AgWAsO₆ [P3̄1c, no. 163] | r²SCAN (remark: has imaginary modes; without LO-TO splitting) | highest Γ-point phonon frequency 796 cm-1
chalcopyrite CGSe [I4̄2d, no. 122], -0.5% biaxial strain in the (100) plane | HSE (remark: without LO-TO splitting) | highest Γ-point phonon frequency 249 cm-1 [measured: unstrained CuGaSe2 (I-42d): highest zone-centre phonon 257 cm⁻¹ (polarised infrared reflectivity)]
intermetallic Mo₄WRu [P4/mmm, no. 123], on the lattice of Ta4WRu | HSE | calculated band gap 0.0 eV
ErAs on InAlP2(110) | r²SCAN | energy per unit interface area 0.63 J/m^2
PdGaTeO₆ [C2/c, no. 15] | r²SCAN | E_above_hull 85 meV per atom | cohesive energy (E_coh) 4.02 eV/atom | density 6.72 g/cm^3 | heat of formation with spin-orbit effects included -1.095 eV/atom
Ti2S [Pnma] | r²SCAN | L* value 80 | a* coordinate in CIELAB color space 1 | yellowness (b*) 2 | metric chroma C*_ab 2
Ba₄CaB₃N₆ [Im3̄m, no. 229] | r²SCAN | shear modulus 26.1 GPa | elastic modulus 70.4 GPa | Poisson's ratio 0.35 | density 4.76 g/cm^3 | bulk modulus under hydrostatic loading 76.3 GPa | universal elastic anisotropy (A_U) 0.52
Rb₅(HF₂)F₄·2H₂O [Pccn, no. 56] | r²SCAN | phonon free energy F_ph(50 K) 106 meV per atom | phonon free energy F_ph(100 K) 102 meV per atom | phonon free energy F_ph(200 K) 84 meV per atom | phonon free energy F_ph(298 K) 58 meV per atom | phonon free energy F_ph(600 K) -56 meV per atom | phonon free energy F_ph(1000 K) -256 meV per atom
Sr2CaNbO6 [P21/c], neutral Sr-on-Ca antisite, 40-atom cell, from the pure elements | r2SCAN-L (remark: doubtful: it includes the strain energy of another functional's geometry) | formation energy 0.9 eV
scandium tantalum carbide (ScTa₄C₄) [I4/m, no. 87] | GGA-PBEsol | ρ(300 K) for 8 nm × 8 nm wire 15.0 μΩ cm
intermetallic La₂PdAu [Pmc2₁, no. 26] | r²SCAN | ρ × λ (worst axis) 23.0 ×10⁻¹⁶ Ω m²
dichromium carbide [P3̄1m, no. 162] | r²SCAN | bulk modulus 158 GPa
V2Tc [P-3m1] | r²SCAN | bulk modulus 248 GPa
RbAcSiO₄ [P2₁/m, no. 11] | r²SCAN | density-of-states mass of conduction electrons 0.45 mₑ | effective conduction band density of states (300 K) 7.6e+18 per cm³ | energy difference between the first and second conduction bands 1.15 eV | valence-band hole effective mass 4.3 mₑ | density of states effective mass of holes 7.9 mₑ | N_V (300 K) 5.6e+20 per cm³
LiCu₂AsSe₄ [I4̄2m, no. 121] | r²SCAN | electric field gradient V_zz at Li 0.09 ×10²¹ V/m² | asymmetry parameter of the electric field gradient at Li 0.00 | modulus of the lithium nuclear quadrupole coupling e²Qq/h 0.087 MHz | highest-frequency Li NQR line 0.044 MHz | electric field gradient V_zz at Cu -0.59 ×10²¹ V/m² | asymmetry parameter of the electric field gradient at Cu 0.00
PaSbSe₄ [C2/m, no. 12] | r2SCAN+rVV10 shifted to the HSE06 gap | refractive index extrapolated to infinite wavelength 3.06 | ion-clamped dielectric constant 9.34 | refractive index at 589 nm 3.63 | static electronic birefringence 0.655 | Δn at 589 nm 1.067 | threshold energy for direct absorption of 1 per micrometer 2.11 eV